DFT results

formula; symmetry; system; functional; remark; result; experimental value
Tb2Ti2O5S2; I4/mmm, no. 139; point defect Zr_Tb, in the growth limit that most favours this defect; r2SCAN with HSE06 band edges; -; defect formation energy with E_F halfway between the VBM and CBM -0.34 eV; -
PbSnO3/LaScO3 interface (substrate: KTaO3(001)); -; -; a dielectric-dependent hybrid + spin-orbit coupling; -; "band offset VBM(first layer) − VBM(second layer) 0.384 eV; calculated band gap of the first layer 3.183 eV; calculated band gap of the second layer 6.200 eV"; -
Ba2Mg4In3Ga; P-4m2, no. 115; -; r²SCAN; -; "spectral reflectance R(λ) at 450 nm 51 %; spectral reflectance R(λ) at 550 nm 47 %; spectral reflectance R(λ) at 633 nm 51 %; spectral reflectance R(λ) at 650 nm 51 %"; -
C4H13Na5O16P2; C2/c; -; r2SCAN+rVV10; -; "elastic modulus c11 67.7 GPa; elastic modulus c12 17.7 GPa; elastic modulus c13 23.6 GPa; elastic modulus c22 86.7 GPa; elastic modulus c23 25.6 GPa; elastic modulus c33 65.9 GPa"; -
(1 1 -1) C2H8Cl2CuN4 surface; C2/c, no. 15; terminated by 3 N over H2N, from the bulk band edges; HSE06; -; surface ionisation energy 7.36 eV; -
LiTlHgF4; P21/m, no. 11; -; r2SCAN+rVV10 shifted to the HSE06 gap; -; "refractive index n (λ → ∞) 1.79; electronic dielectric constant 3.20; index of refraction n for 589 nm light 1.83; static electronic birefringence 0.048; birefringence at 589 nm 0.059; Abbe number 24"; -
cubic Laves phase CaPd2; -; -; r²SCAN; -; "Ca RMS displacement per axis at 298 K 0.107 Å; Pd RMS displacement per axis at 298 K 0.092 Å"; -
skippenite (Bi2Se2Te); R-3m, no. 166; external pressure of 6 GPa; HSE06+D3(BJ); -; volume per atom 26.2 Å3/atom; Bi2Se2Te (R-3m) at ambient pressure: volume = 29.43 Å³/atom (diffraction)
BaEuPBr; R3m; -; r2SCAN+rVV10; -; "magnitude of the Br quadrupole coupling constant 14.3 MHz; maximum bromine nuclear quadrupole resonance (NQR) frequency 7.13 MHz"; -
RhSnSbO6; P42nm, no. 102; at T = 600 K; r²SCAN; -; "median mean free path (MFP) of heat-conducting phonons 41 nm; median speed of heat-carrying phonons 3.7 km s⁻¹; median τ of heat-carrying phonons 9.4 ps"; -
W5Rh6Pt; Immm, no. 71; -; r²SCAN; -; volume per atom 14.6 Å3/atom; -
InAl4Sb5; Cm, no. 8; at the lattice parameters of GaAl4Sb5; PBEsol; doubtful; static relative permittivity 13.7; -
Cu2MgSiSe2S2; Fmm2, no. 42; -; r²SCAN; -; "highest phonon frequency ω_max 494 cm^-1; ω_LO,max at Γ 494 cm^-1; average phonon wavenumber 213 cm^-1; Debye temperature θ_D from the average phonon frequency 408 K; width of the largest phonon bandgap 39 cm^-1; zero-point vibrational energy (ZPVE) 39.5 meV per atom"; -
CuTa2O6 (copper(II) tantalate); P-1, no. 2; at T = 300 K; r²SCAN; -; "cutoff frequency for 50% of the phonon heat transport in 100 nm grains 83 cm^-1; cutoff frequency for 90% of the phonon heat transport in 100 nm grains 302 cm^-1"; -
In2AsSb; R3m, no. 160; -; PET-MAD-S 1.6 (machine-learned potential); -; lowest ω_opt(Γ) (< 0 if imaginary) 31.45 cm^-1; -
Na3Sr3Zn3BiAs2; Imm2; -; r²SCAN; doubtful; electron effective mass 0.26 m₀; -
LiGaAs2O7; C2; -; r²SCAN; -; "Fröhlich coupling constant α for electrons 3.00; electron polaron stabilization energy 139 meV; polaron mass for electrons 0.73 m₀; hole Fröhlich parameter α_h 10.5; average LO phonon energy 44 meV"; -
BaNi5; P6/mmm, no. 191; -; r²SCAN; -; "EFG V_zz (Ba) 7.34 ×10²¹ V/m²; Ba-site field-gradient asymmetry parameter 0.00; magnitude of the Ba quadrupole coupling constant 41.9 MHz; maximum barium nuclear quadrupole resonance (NQR) frequency 20.9 MHz"; -
BaCu2BiSb; P4/nmm, no. 129; -; r2SCAN+rVV10; -; "CIE 1976 lightness 71; color coordinate a* -3; yellowness (b*) -6; CIELAB chroma 7"; -
KC6OF5·2H2O; C2/c; -; r2SCAN+rVV10; -; "elastic modulus c11 33.8 GPa; elastic modulus c12 21.6 GPa; elastic modulus c13 15.4 GPa; elastic modulus c22 35.8 GPa; elastic modulus c23 17.0 GPa; elastic modulus c33 31.3 GPa"; -
HfFe4Ir; F-43m, no. 216; -; r²SCAN; -; "EFG V_zz (Hf) 0.00 ×10²¹ V/m²; EFG V_zz (Fe) -5.95 ×10²¹ V/m²; Fe-site field-gradient asymmetry parameter 0.00; EFG V_zz (Ir) 0.00 ×10²¹ V/m²"; -
InAlP2(001) covered by V3Si; -; -; r2SCAN with HSE06 band edges; "this method failed a lab check: a barrier's change between two contacts on one III–V crystal; this method failed a lab check: a barrier's change between two nitrides or other such compounds on Si or Ge"; "Φ_Bn 0.98 eV; Φ_Bp 1.25 eV"; -
monoclinic ZrO2; P21/c; N on O's site next to a vacancy of O; HSE06; N_O–v_O(+6) may not be converged; "metastable (5+/6+) transition level above the valence band 1.35 eV; metastable (5+/6+) transition level below the conduction band 3.86 eV"; -
La3SnO6; Cmc21; electrons; r2SCAN + spin-orbit coupling; The undoped crystal's own electrons and holes change the coefficient by 10 μV/K or more up to 10²⁰ per cm³ at 300 K, up to 10²⁰ at 600 K and up to 10²¹ at 900 K, and the second set's often at heavier doping and lower temperature too. Those values, of which some even have their sign reversed, hang on the overlap, and on giving electrons and holes the same relaxation time. r2SCAN can close a real gap. HSE06 gives these bands no gap; "maximum PF/τ at 300 K 0.83 ×10¹⁰ W/(m K² s); maximum PF/τ at 600 K 0.058 ×10¹⁰ W/(m K² s)"; -